DFT results

We ran HSE06 on LuGeF₇ (P2₁) and found that its calculated band gap is 8.28 eV. We ran PBE on AuCs (Pm-3m) and found that its calculated band gap is 1.07 eV. In experiments on AuCs (Pm-3m), the optical gap is 2.6 eV (optical absorption). When lithium cobalt dioxide (LiCoO₂) (C2/m) is calculated with HSE06, the calculated band gap is 3.17 eV. When YTaC₂ (R3̄m) is calculated with PBEsol, the calculated band gap is 0.00 eV. When HgCl2 (Pnma) is calculated with HSE06, the calculated band gap is 4.13 eV. When it is measured, the band gap is 4.4 eV. We ran GW (G0W0@PBE) on Al2PAs (P3m1) (+1.2% biaxial strain in the (11-20) plane) and found that its calculated band gap is 2.24 eV. We ran r2SCAN+U on AlCrO3 (R-3) and found that its calculated band gap is 3.78 eV. When Y₅GeSi₂ (Cmcm) is calculated with r2SCAN+rVV10, the calculated band gap is 0.00 eV. When RbTiO(BO₃) (P3) is calculated with HSE06, the calculated band gap is 5.01 eV. When Cs₂TiS₃ (Cmcm) is calculated with r2SCAN+rVV10, the calculated band gap is 1.58 eV. When beta-PbO2 (P42/mnm) is calculated with HSE06, the calculated band gap is 0.27 eV. As measured, it has an optical gap of 1.7 eV (β). When cubic boron monoarsenide (+3% biaxial strain in the (001) plane, other dimensions held) is calculated with PBE0@PBE, the calculated band gap is 2.07 eV. In experiments on unstrained BAs (F-43m), the band gap is 1.8 eV (approximate value). We ran PBEsol on Co3NiSi8 (Pm-3m) (+2% uniaxial strain along [110], other dimensions held) and found that its calculated band gap is 0.00 eV. When GaAlN₂ (P3m1) (on the lattice of InAlN2) is calculated with revTPSS, the calculated band gap is 1.43 eV. When C (Fd-3m) (-0.8% uniaxial strain along [001]) is calculated with GW (G0W0@PBE), the calculated band gap is 5.27 eV. Experimentally, unstrained C (diamond, Fd-3m) has a band gap of 5.33 eV (indirect). When LuIr (Pm3̄m) (on the lattice of ScIr) is calculated with LDA, the calculated band gap is 0.00 eV. When BiTeCl (P63mc) is calculated with HSE06, the calculated band gap is 1.81 eV. When it is measured, the band gap is 0.77 eV (an absorption edge that doping may raise slightly, at 5 K, by infrared transmission, on thin flakes). We ran HSE06 on titanium(IV) oxide (TiO₂) (Imma) and found that its calculated band gap is 4.57 eV. Experimentally, TiO2 (anatase, I41/amd) has a band gap of 3.2 eV. We ran HSE06 on H₆Si₂O (P2₁) and found that its calculated band gap is 6.40 eV. When Bi₂MnGaO₆ (Cm) is calculated with r2SCAN+U+rVV10, the calculated band gap is 0.19 eV. We ran PBE on UNb₃B₆ (R3m) and found that its calculated band gap is 0.00 eV. We ran HSE06 on PbScO₂F (P4mm) and found that its calculated band gap is 3.65 eV. We ran DD-r2SCANH with spin-orbit coupling on PaPS (P2₁/c) and found that its calculated band gap is 0.91 eV. When Tl₂HgSiS₄ (I4̄2m) is calculated with HSE06, the calculated band gap is 1.78 eV.